| Crystal | Space group | Functional | Remark | Bulk modulus divided by modulus of rigidity | Longitudinal wave speed c_L [km/s] | Shear sound velocity [km/s] | Debye sound velocity v_D [km/s] | θ_Debye [K] | Theoretical minimum κ_L [W/m·K] | lab value |
|---|---|---|---|---|---|---|---|---|---|---|
| rhombohedral MgSe2Zn | R3m | r2SCAN+rVV10 | - | 2.68 | 4.52 | 2.26 | 2.53 | 261 | 0.60 | - |
| orthorhombic Cu2GaLaNi | Imm2 | r2SCAN | metallic, and in good metals electrons carry most of the heat | 5.66 | 3.99 | 1.51 | 1.71 | 198 | 0.59 | - |
| La3Ru8B6 | Fmmm | r2SCAN | metallic, and in good metals electrons carry most of the heat | 2.69 | 5.75 | 2.87 | 3.22 | 397 | 1.1 | Debye temperature = 307 K (Ca3Rh8B6-type orthorhombic, ceramic, calorimetric, heat capacity) |
| tetragonal Mg3Y4 | I4/mmm | r2SCAN | metallic, and in good metals electrons carry most of the heat | 1.84 | 4.53 | 2.54 | 2.83 | 274 | 0.57 | - |